Compound, Space group, Case, Method, Remark, Result, measured
SRO (SrRuO3), R-3c, -, r2SCAN meta-GGA, -, "plasma energy ħω_p 2.95 eV; rms Fermi velocity ⟨v_F²⟩^(1/2) 4.27 ×10⁵ m/s; figure of merit ρ_0λ 25.0 ×10⁻¹⁶ Ω m²; ħω_p,min 2.94 eV; highest plasma frequency ω_p in any direction 2.97 eV; ρ_0λ along the best axis 24.8 ×10⁻¹⁶ Ω m²", "SrRuO3 (Pnma): plasma energy 3.41 eV (film, Drude-Lorentz fit to ellipsometry)"
InYSe3, R3m, at a temperature of 600 K, r2SCAN+rVV10, -, median heat-carrier speed in the least thermally conductive direction 1.2 km/s; median relaxation time of heat-carrying phonons along the lowest-κ direction 22 ps, -
AgPSe, Pnma, -, r2SCAN+SOC, "The undoped crystal's own electrons and holes change the coefficient by 10 μV/K or more up to 10²⁰ per cm³ at 300 K, up to 10²⁰ at 600 K and up to 10²¹ at 900 K, and the second set's often at heavier doping and lower temperature too. Those values, of which some even have their sign reversed, hang on the overlap, and on giving electrons and holes the same relaxation time. r2SCAN can close a real gap", intrinsic a-axis conductivity per unit relaxation time (σ_a/τ) at T = 300 K 4.9 ×10¹⁸ per Ω m s; intrinsic a-axis conductivity per unit relaxation time (σ_a/τ) at T = 600 K 5.8 ×10¹⁸ per Ω m s; intrinsic a-axis conductivity per unit relaxation time (σ_a/τ) at T = 900 K 6.3 ×10¹⁸ per Ω m s; intrinsic b-axis conductivity normalised by the relaxation time τ at 300 K 65 ×10¹⁸ per Ω m s; intrinsic b-axis conductivity normalised by the relaxation time τ at 600 K 81 ×10¹⁸ per Ω m s; intrinsic b-axis conductivity normalised by the relaxation time τ at 900 K 100 ×10¹⁸ per Ω m s, -
ordered BeTe0.8Se0.2, R3m, temperature: 300, r2SCAN+rVV10, -, "lattice thermal conductivity along the most conductive direction at 300 K (BTE, r2SCAN) 52.73 W/mK; κ_L (avg., isotopically pure, 300 K, r2SCAN-BTE) 69.17 W/mK; relative weight of four-phonon processes in the scattering of heat-conducting phonons at 300 K (r2SCAN Boltzmann transport) 8.2 %; thermal-conductivity-weighted median phonon mean free path at 300 K from r2SCAN BTE calculations 135.7 nm; r2SCAN phonon thermal conductivity in the a direction at 300 K from Boltzmann transport theory 52.73 W/mK; κ_ph(300 K) parallel to b from the Peierls–Boltzmann equation at the r²SCAN level 52.73 W/mK", -